C16H12Cl2O4 (P-1) | r²SCAN+rVV10 | hull distance: 244 meV atom⁻¹ | E_coh: 5.12 eV/atom | volumetric mass density: 1.57 g/cc
tetragonal Zr2Pt2GaSb (I-42d), tellurium-for-antimony substitution (Te_{Sb}), optimal growth conditions for forming the defect | r²SCAN with HSE06 band edges | formation energy (E_F = E_g/2): 0.33 eV
trigonal TlPt2Se3 (P-3m1), selenium vacancy (V_{Se}), optimal growth conditions for forming the defect | r²SCAN with HSE06 band edges (remark: further charges may be stable) | formation energy (E_F = E_g/2): 1.74 eV
orthorhombic AgAuO2 (Pmna) | r2SCAN meta-GGA | average volume of silver atoms by Bader partitioning: 19.2 Å3 | average volume of gold atoms by Bader partitioning: 17.4 Å3 | average volume of oxygen atoms by Bader partitioning: 11.0 Å3
V8Mo3 (C2/m) | r2SCAN meta-GGA | spectral width of the hyperbolic regime: 0.00 eV | average imaginary part of the interband relative permittivity (800–2500 nm): 45
monoclinic Ba3Al2Se6 (C2/c) | r²SCAN+rVV10 shifted to the HSE06 gap | refractive index (589 nm, nearly ⊥ ab plane): 2.34 | b-axis refractive index at 589 nm: 2.36 | index of refraction at 7° to the a-axis for a wavelength of 589 nm: 2.41
orthorhombic Fe5Ni (Cmmm), j: 1.1, double counting: fixed, bands: r2scan, kelvin: 600 | r²SCAN+DMFT at 600 K with J = 1.1 eV and a fixed double counting, paramagnetic, with an assumed rate for phonons | DMFT-calculated dc resistivity in the PM phase at 600 K: 93 μΩ-cm | DMFT thermopower in the paramagnetic state at 600 K: 2 uV/K
tetragonal CaCoFeF6 (P42nm) | r²SCAN+U | splitting between the top valence band and the next same-spin band: 0.00 eV | absolute VBM↑–VBM↓ separation: 1.28 eV
monoclinic TiSn9O20 (C2/m) | r2SCAN meta-GGA | 2p orbital population per O atom (occupied states): 5.0 | mean energy of the filled oxygen 2p states measured from the valence band edge: -2.50 eV
tetragonal SrLi2O2 (I41/amd) | LDA+U | electron effective mass m*: 0.45 m_e
tetragonal Nb2VO6 (P42/mnm) | r²SCAN+U | Weiss temperature θ_W: -43 K
monoclinic Na2CuPd2O6 (C2/m) | r²SCAN shifted to the HSE06 gap | refractive index at 589 nm normal to the ab plane: 2.15 | n (E ∥ a, λ = 589 nm): 2.64 | b-axis refractive index at 589 nm: 2.68
Al4GeHfO10 (Amm2), at 2.5 GPa | HSE06 hybrid DFT | V/N: 10.3 Å^3/atom
monoclinic Mg4Pt2In5 (P2/m) | r2SCAN meta-GGA | shear modulus μ: 24.1 GPa | Young's modulus E: 63.5 GPa | Poisson's ratio (μ): 0.32 | volumetric mass density: 7.63 g/cc | bulk modulus (K): 55.8 GPa | universal anisotropy: 0.60
monoclinic Ti2VZn2 (C2/m) | r2SCAN meta-GGA | EFG tensor eigenvalue V_zz for Ti: -2.07 ×10²¹ V/m² | η of the EFG at Ti: 0.62 | absolute value of eQV_zz/h at the titanium nucleus: 12.4 MHz | highest NQR transition frequency for Ti: 2.54 MHz | EFG tensor eigenvalue V_zz for V: 4.01 ×10²¹ V/m² | η of the EFG at V: 0.53
tetragonal TiTa2W3 (P4/mmm) | r2SCAN meta-GGA | 400–700 nm absorption cross section per volume of a sphere in water in the small-particle limit: 15 μm²/μm³ | 700–1350 nm absorption cross section per volume of a sphere in water in the small-particle limit: 4.8 μm²/μm³
YSc4As5 (Immm) | r2SCAN meta-GGA | elastic stiffness constant C44: 46.8 GPa | elastic stiffness constant C55: 82.7 GPa | elastic stiffness constant C66: 47.5 GPa
rock-salt AgF (Fm-3m) | HSE06+D3 | formation enthalpy: -0.97 eV/atom; vs observed: formation enthalpy = -205 kJ/mol (at 298 K, from a thermochemical table)
tetragonal Nb8V (I4/mmm) | HSE06 hybrid DFT | V/N: 17.3 Å^3/atom
I41/a NbO2(101) on P63mc CdS(11-20) | r²SCAN+rVV10 | work of separation W_sep: 0.664 J/m^2 | minimum interfacial distance: 2.24 Å | interface dipole potential: -0.217 eV
monoclinic K2TbTmO4 (P2/m) | HSE06 hybrid DFT (remark: 4f levels left out) | theoretical electronic band gap: 5.52 eV
cubic V6CoNi (Pm-3) | r2SCAN meta-GGA | 3d orbital population per V atom (occupied states): 4.0 | V 3d-band center vs. E_F (occupied states): -1.97 eV | 3d orbital population per Co atom (occupied states): 7.8 | Co 3d-band center vs. E_F (occupied states): -2.37 eV | 3d orbital population per Ni atom (occupied states): 8.7 | Ni 3d-band center vs. E_F (occupied states): -2.85 eV
C15 SrRh2, (100) face, terminated by Sr over 2 Rh | r2SCAN meta-GGA | electron work function: 2.46 eV
Li3ScU2S6 (C2/m) | r2SCAN meta-GGA | net magnetization: 0.50 μ_B/atom
P21/c MoO2(010) on R-3m Bi2Se3(0001) | r²SCAN+rVV10 | minimum interfacial distance: 3.03 Å | interface dipole potential: 0.42 eV
tetragonal Sc2NiZn (P4/mmm) | r2SCAN meta-GGA | average imaginary part of the interband relative permittivity (800–2500 nm): 20
HfTaFe2 (P4/mmm) | r2SCAN meta-GGA | magnitude of m_s(Fe) with SOC: 1.41 μ_B
trigonal BaMg2FeH8 (P-3m1), at a temperature of 300 K | r2SCAN meta-GGA | intragrain lattice thermal conductivity along a for a grain size of 100 nm: 4.8 W/(m·K) | phonon thermal conductivity in the b direction inside one 100 nm grain: 4.8 W/(m·K) | κ_L along c in a single 100 nm grain: 2.3 W/(m·K)
RbIBr3 (Pmmn) | r²SCAN+rVV10 | real dielectric function ε_1(633 nm): 6.2 | imaginary part of the relative permittivity at 633 nm: 0.97
Hf2PdSi2 (Immm) | HSEsol | V/N: 16.2 Å^3/atom
LaOCl(001) on an In4Se3(010) substrate | r²SCAN+rVV10 | work of separation W_sep: 0.280 J/m^2 | minimum interfacial distance: 3.27 Å | interface dipole potential: 0.296 eV
YSi(010) on a Mo(111) substrate | r²SCAN+rVV10 | work of separation W_sep: 3.26 J/m^2 | minimum interfacial distance: 2.55 Å | contact potential: -1.52 eV